crystal & symmetry & case & functional & remark & result & expt. \\
\hline
hexagonal Li$_3$P & - & Er at the Li position (ErLi), at (0, 0, 0.25) on the 2b Wyckoff position & r2SCAN with HSE06 band edges & further charges may be stable; 4f levels left out & (1+/2+) charge transition level above the VBM 1.16 eV; (1+/2+) charge transition level below the CBM 0.14 eV; (0/1+) charge transition level above the VBM 1.27 eV; (0/1+) charge transition level below the CBM 0.04 eV & - \\
ZnAlON(010) surface & No. 29 & ZnO termination above AlN, from the bulk band edges & DFT (r2SCAN) & - & surface EA 3.2 eV & - \\
YPd2Al & P63/mmc & +3.38% shear strain between [11-20] and [1-100] & hybrid DFT (HSE06) & - & softest optical mode frequency at q = 0 (negative if unstable) 72.65 cm⁻¹ & - \\
NbIr4Zn3 & P4/mmm & - & DFT (r2SCAN) & - & number of electrons in occupied 4d states per Nb atom 4.2; Nb 4d-band center vs. E$_F$ (occupied states) -3.90 eV; number of electrons in occupied 5d states per Ir atom 8.3; Ir 5d-band center vs. E$_F$ (occupied states) -3.00 eV; number of electrons in occupied 3d states per Zn atom 10; Zn 3d-band center vs. E$_F$ (occupied states) -7.21 eV & - \\
Ba$_2$Ni$_3$N$_2$ & No. 41 & - & DFT (r2SCAN) & - & E$_f$ -0.5 eV/atom & - \\
Pt$_2$Ga$_5$ & No. 15 & - & DFT (r2SCAN) & - & E$_f$ -0.5 eV/atom & - \\
CaLaMgAg & No. 99 & - & DFT (r2SCAN) & - & d ln μ/d ln V of the magnetic moment μ 0.55; K 35.9 GPa & - \\
RbCr$_5$S$_8$ & No. 12 & - & DFT (r2SCAN) & - & rubidium electric field gradient (V$_{zz}$) 5.54 ×10²¹ V/m²; (V$_{xx}$ − V$_{yy}$)/V$_{zz}$ at the Rb site 0.63; magnitude of C$_Q$(Rb) 17.9 MHz; max. NQR freq. (Rb) 9.51 MHz & - \\
Ba$_2$AgTeO$_6$ & No. 87 & - & DFT (r2SCAN) & - & number of electrons in occupied 4d states per Ag atom 9.4; mean energy of the filled silver 4d states measured from the valence band edge -3.03 eV; number of electrons in occupied 5p states per Ba atom 5.9; mean energy of the filled barium 5p states measured from the valence band edge -10.71 eV; number of electrons in occupied 5s states per Te atom 0.7; mean energy of the filled tellurium 5s states measured from the valence band edge -9.36 eV & - \\
ordered AlAs$_{0.25}$Sb$_{0.75}$ & No. 25 & - & optB88-vdW & - & E$_f$ -0.3 eV/atom & - \\
orthorhombic CaSiN$_2$ & - & N on the Si site (NSi), Wyckoff position 8c at (0.23, 0.52, 0.81) & DD-RSH-CAM & further charges may be stable & (3−/2−) charge transition level above the VBM 3.44 eV; (3−/2−) charge transition level below the CBM 2.01 eV & - \\
Mg$_3$SnCl$_8$ & No. 166 & - & hybrid DFT (HSE06) & - & calculated band gap E$_g$ 4.0 eV & - \\
C$_6$H$_4$F$_8$N$_2$O$_6$ & No. 2 & - & r2SCAN+D3(BJ) & - & V/N 11 Å³/atom & volume = 11.69 Å³/atom (293 K, diffraction) \\
Cs$_5$GeAs$_3$ & No. 62 & - & r2SCAN+rVV10 & - & lattice vibrational free energy at 50 K 14 meV atom⁻¹; lattice vibrational free energy at 100 K 3 meV atom⁻¹; lattice vibrational free energy at 200 K -33 meV atom⁻¹; lattice vibrational free energy at 298 K -81 meV atom⁻¹; lattice vibrational free energy at 600 K -272 meV atom⁻¹; lattice vibrational free energy at 1000 K -586 meV atom⁻¹ & - \\
Ho(10-10) grown on monoclinic Al$_2$O$_3$(100) & - & - & r2SCAN+rVV10 & - & minimum interfacial distance 2.26 Å; interface dipole (ID) 0.38 eV & - \\
CrFeP$_2$ & No. 26 & - & DFT (r2SCAN) & - & mean Bader basin volume V$_{Bader}$ of Cr 9.2 Å^3; mean Bader basin volume V$_{Bader}$ of Fe 9.6 Å^3; mean Bader basin volume V$_{Bader}$ of P 14.6 Å^3 & - \\